Calculated properties

Experiment gives ZrN (Fm-3m) a C44 of 138 GPa (295 K, neutron scattering).
Q: What does revTPSS give for rock-salt zirconium nitride?
A: The elastic stiffness c33 is 573 GPa, the elastic stiffness c44 is 117 GPa and the elastic stiffness c66 is 117 GPa.